Crystal & Space group & System & measured & Method & Result \\
\hline
STeW & R3m & two-dimensional crystal, 1L & - & PBE+D3(BJ) & cleavage energy 0.70 J m⁻² \\
LaIn3 & Pm-3m & - & electron–phonon coupling constant = 0.44 (by McMillan's formula, from Tc and heat capacity) & GGA-PBEsol & lowest optical-branch frequency at the BZ center (negative for an imaginary mode) 74.27 cm-1; electron-phonon coupling constant λ 0.484; mean free path of electrons at 300 K 8.287 nm \\
LaNiO$_2$ & P4/mmm & double counting: following, kelvin: 600 & - & PBEsol+DMFT at 600 K, paramagnetic & DMFT spectral gap in the paramagnetic state 0.0 eV; max. long-lived local moment m$_z$ (DMFT, PM phase) 0.8 Bohr magnetons; largest unscreened (instantaneous) local moment along one axis within DMFT 1.08 Bohr magnetons \\
RbLiF2 & C2/c & - & - & r²SCAN & mean energy of the filled rubidium p states -7.18 eV; E$_{min}$(F p band) − E$_{max}$(Rb p band) 5.63 eV \\
In$_2$N$_3$Y & C2/c & - & - & GGA-PBEsol & m$_e$* 0.14 mₑ \\
NiO$_4$Te & P$\bar{4}$2$_1$m & - & - & r2SCAN+U & ρ 6.33 g/cm3; energy relative to the most stable decomposition products 22 meV per atom \\
cubic perovskite potassium magnesium fluoride & - & - & - & GGA-PBEsol & m$_e$* 0.51 mₑ \\
BeCoSiO4 & I-4 & - & - & r2SCAN+U & ρ 3.70 g/cm3; energy relative to the most stable decomposition products 32 meV per atom \\
elpasolite cesium silver bismuth bromide & - & gap: HSE06 & - & the Bethe-Salpeter equation (on r2SCAN's bands, from HSE06's gap) & energy of the lowest optically active exciton (with E$_g$ from HSE06) 2.87 eV \\
SrGa & Pm-3m & - & - & LDA & ΔE$_f$ -0.39 eV/atom \\
Mg$_2$S$_3$SeZn$_2$ & P3m1 & neutral $\mathrm{Se_{S}}$ center (next to 3 Mg and 1 Zn), 32-atom host supercell & - & HSE06@PBE & calculated width of the largest electronic gap close to E$_F$ 3.055 eV; calculated E$_{gap}$ (HOMO-LUMO) 3.055 eV \\
AcAlCuSi$_2$ & I4mm & - & - & r²SCAN & ρ 6.37 g/cm3; energy relative to the most stable decomposition products 86 meV per atom; E$_{coh}$ 4.47 eV/atom; D(E$_F$) 0.24 per eV per atom \\